Calculated properties

orthorhombic Cu<sub>2</sub>CdSnS<sub>2</sub>Te<sub>2</sub> (Fmm2), at 1 GPa
functional: r²SCAN+SOC
remark: doubtful: the gap is so narrow that the bands may be crossed or inverted
calculated E<sub>gap</sub>: 0.03 eV

rhombohedral SrClBr (R-3m)
functional: DD-RSH-CAM
calculated E<sub>gap</sub>: 7.54 eV

monoclinic SiCH₂Cl₃ (P2₁/c, #14)
functional: DFT-HSE06
calculated E<sub>gap</sub>: 6.89 eV

cubic ZnIr<sub>2</sub>S<sub>4</sub> (Fd-3m), on the lattice of ZnIr2Se4
functional: SCAN0
calculated E<sub>gap</sub>: 2.83 eV

trigonal Ba<sub>3</sub>FeNb<sub>2</sub>O<sub>9</sub> (P-3m1)
functional: r²SCAN+U
calculated E<sub>gap</sub>: 1.48 eV

rhombohedral KLaSe<sub>2</sub> (R-3m)
functional: DFT-HSE06
calculated E<sub>gap</sub>: 2.99 eV

monoclinic C<sub>24</sub>H<sub>10</sub>Cl<sub>4</sub>N<sub>2</sub> (C2/c)
functional: r²SCAN+rVV10
calculated E<sub>gap</sub>: 1.74 eV

triclinic NiSeO<sub>2</sub> (P1)
functional: r²SCAN+U
calculated E<sub>gap</sub>: 1.37 eV

tetragonal LiBeP (P4/nmm)
functional: DFT-HSE06
calculated E<sub>gap</sub>: 1.76 eV

C9H10NO12Pr (P-1)
functional: DFT-HSE06
remark: 4f levels left out
calculated E<sub>gap</sub>: 4.48 eV

tetragonal RbKMgH<sub>4</sub> (I4mm), at 10 GPa
functional: DFT-HSE06
calculated E<sub>gap</sub>: 4.93 eV

monoclinic SrWO<sub>4</sub> (strontium tungstate) (P2/c)
functional: DFT-HSE06
calculated E<sub>gap</sub>: 4.71 eV

monoclinic ordered Cs<sub>1.5</sub>Rb<sub>0.5</sub>AuP (Pm), -3% biaxial strain in the (001) plane
functional: r²SCAN-L
calculated E<sub>gap</sub>: 0.85 eV

KNaBa2Br6 (R3), -1.5% biaxial strain in the (0001) plane
functional: HISS
calculated E<sub>gap</sub>: 6.28 eV

Sr4SbAsO (I4mm)
functional: r²SCAN+rVV10
calculated E<sub>gap</sub>: 1.47 eV

monoclinic MgK<sub>2</sub>SiTeSe<sub>3</sub> (Cm)
functional: r²SCANh
calculated E<sub>gap</sub>: 3.17 eV

orthorhombic Rb<sub>2</sub>AuCl (Cmcm), +1.2% uniaxial strain along [010]
functional: MS2
calculated E<sub>gap</sub>: 0.55 eV

monoclinic CaLa<sub>2</sub>PtO<sub>6</sub> (P2<sub>1</sub>/c)
functional: GW (G0W0 from r²SCAN)
calculated E<sub>gap</sub>: 4.43 eV

Ir2RhZn (Pmm2)
functional: PBEsol+DMFT
calculated E<sub>gap</sub>: 0.00 eV

tetragonal ScZr<sub>4</sub>In<sub>5</sub> (P4/mmm), (110) surface plane, 8.8 Å film
functional: DFT-PBEsol
calculated E<sub>gap</sub>: 0.00 eV

monoclinic Cs<sub>2</sub>CeAs<sub>2</sub>O<sub>6</sub> (C2/m)
functional: r²SCAN+rVV10
calculated E<sub>gap</sub>: 1.33 eV

orthorhombic CsSmMgTe<sub>3</sub> (Cmcm)
functional: DFT-HSE06
remark: 4f levels left out
calculated E<sub>gap</sub>: 2.30 eV

rhombohedral NaCa<sub>2</sub>GaCl<sub>6</sub> (R3)
functional: r²SCAN+rVV10
calculated E<sub>gap</sub>: 4.19 eV

BaHfTi5O3N5 (I4/mmm)
functional: DFT-r2SCAN
calculated E<sub>gap</sub>: 0.00 eV

ottemannite tin sesquisulfide (Pnma), -1.5% biaxial strain in the (001) plane
functional: DFT-HSE06
calculated E<sub>gap</sub>: 1.22 eV
measured: unstrained Sn2S3 (Pnma): band gap = 1.15 eV (powder, optical measurement)

monoclinic SrMnO<sub>3</sub> (strontium manganite) (C2/m)
functional: r²SCAN+U
calculated E<sub>gap</sub>: 2.81 eV
measured: SrMnO3 (4H hexagonal perovskite, P63/mmc): band gap = 2.5 eV (film, UV-Vis transmission)

rhombohedral ordered Ba<sub>3</sub>Mo<sub>0.5</sub>W<sub>0.5</sub>O<sub>6</sub> (R-3)
functional: evGW0@r²SCAN
calculated E<sub>gap</sub>: 4.46 eV

monoclinic YAuTe<sub>2</sub> (Cm)
functional: r²SCAN+rVV10
calculated E<sub>gap</sub>: 0.31 eV

orthorhombic ErNiSi<sub>3</sub> (Cmmm)
functional: DFT-r2SCAN
remark: 4f levels left out
calculated E<sub>gap</sub>: 0.00 eV

tetragonal FeNiAu<sub>2</sub> (P4mm)
functional: DFT-HSE06
calculated E<sub>gap</sub>: 0.00 eV

Sr8Cr3RuO16 (I422)
functional: DFT-HSE06
calculated E<sub>gap</sub>: 1.86 eV

Cd31GeSe24S8 (Cm)
functional: HSEsol
calculated E<sub>gap</sub>: 1.05 eV